Calculated properties

Measurements on Na2S (Fm-3m) find a formation enthalpy of -365 kJ/mol (298 K, thermochemical tables). We ran GGA-PBE on antifluorite Na2S (space group Fm-3m) and found that its E_form is -1.08 eV atom⁻¹.
We ran GGA-PBE on Lu2Pt2Sn (space group P42/mnm) and found that its E_form is -1.09 eV atom⁻¹.
When the calcium zinc oxide CaZn7O8 (space group P3m1) is calculated with r²SCAN, the E_form is -1.79 eV atom⁻¹.
When hafnium silicon selenide (space group P4/nmm) is calculated with rev-vdW-DF2, the E_form is -1.03 eV atom⁻¹.
We ran r²SCAN on B2 Cd1 O6 Zr1 (space group R-3c) and found that its E_form is -2.69 eV atom⁻¹.
When CaAuAs (space group P63/mmc) is calculated with r²SCAN, the E_form is -0.99 eV atom⁻¹.
When Cs2PdSe2 (space group Immm) is calculated with r2SCAN+rVV10, the E_form is -1.08 eV atom⁻¹.
We ran r²SCAN on baddeleyite-type NbON (space group P21/c) and found that its E_form is -1.99 eV atom⁻¹.
We ran r2SCAN+rVV10 on Hf4C3Cl2 (space group P-3m1) and found that its E_form is -1.46 eV atom⁻¹.
We ran r²SCAN on Al1 In2 N2 Sb1 (space group I-4m2) and found that its E_form is -0.36 eV atom⁻¹.
We ran r2SCAN+rVV10 on (CH6N3)(BF4) (space group R3m) and found that its E_form is -1.35 eV atom⁻¹.
When titanium difluoride (space group P-3m1) (without spin polarization) is calculated with r2SCAN+rVV10, the E_form is -2.98 eV atom⁻¹.
When the magnesium cobalt hydride MgCoH7 (space group C2/c) is calculated with GGA-PBEsol, the E_form is -0.07 eV atom⁻¹.
We ran BLYP on ordered Hf0.25Ti0.75C (space group P4/mmm) and found that its E_form is -0.94 eV atom⁻¹.
When TmBiPo3 (space group R3m) is calculated with optB86b-vdW, the E_form is -0.59 eV atom⁻¹.
We ran r2SCAN+rVV10 on the copper thorium telluride CuTh2Te6 (space group Pm) and found that its E_form is -1.01 eV atom⁻¹.
We ran r²SCAN on the uranium cobalt carbide UCoC2 (space group P4/nmm) and found that its E_form is -0.17 eV atom⁻¹.
When Na2CdO2 (space group Pbcn) is calculated with GGA-PBE, the E_form is -1.18 eV atom⁻¹.
We ran HSE on Ag1 At4 In1 (space group I-4) and found that its E_form is -0.42 eV atom⁻¹.
When C2 Ge1 Si2 Sn1 (space group Imm2) is calculated with optB88-vdW (remark: doubtful: it includes the strain energy of another functional's geometry), the E_form is 0.26 eV atom⁻¹.
When K2PdP2 (space group P21/m) (no spin) is calculated with r2SCAN+rVV10, the E_form is -0.44 eV atom⁻¹.
Experimentally, SiC (cubic, beta, F-43m) has a formation enthalpy of -0.338 eV/atom (298.15 K). When silicon carbide (space group Cmmm) is calculated with PBE+D3 (remark: doubtful: it includes the strain energy of another functional's geometry), the E_form is 0.28 eV atom⁻¹.
When Mg4 P1 S4 Sc1 (space group P4/nmm) is calculated with HSE, the E_form is -1.59 eV atom⁻¹.
We ran r2SCAN+D3(BJ) on Sn3S2Se4 (space group Cm) (remark: doubtful: it includes the strain energy of another functional's geometry) and found that its E_form is -0.49 eV atom⁻¹.
When the lithium strontium phosphide Li4SrP2 (space group R-3m) is calculated with r²SCAN, the E_form is -0.96 eV atom⁻¹.
When the barium gold nitride Ba2AuN (space group Pbcm) is calculated with r2SCAN+rVV10, the E_form is -0.71 eV atom⁻¹.
We ran r2SCAN+U+rVV10 on MnWBr4 (space group C2) and found that its E_form is -0.69 eV atom⁻¹.
When intermetallic CaPt (space group P6_3/mmc) is calculated with r²SCAN, the E_form is -0.97 eV atom⁻¹.
When the tin hafnium oxide SnHfO4 (space group Cmmm) is calculated with GGA-PBE, the E_form is -2.51 eV atom⁻¹.
We ran r2SCAN+rVV10 on the lead niobium selenide PbNb6Se8 (space group P-3) and found that its E_form is -0.96 eV atom⁻¹.
When the thorium copper germanide ThCu2Ge2 (space group I4/mmm) is calculated with r²SCAN, the E_form is -0.52 eV atom⁻¹.
When ordered Rb0.5Li0.5I (space group I-42d) is calculated with r2SCAN+rVV10, the E_form is -1.51 eV atom⁻¹.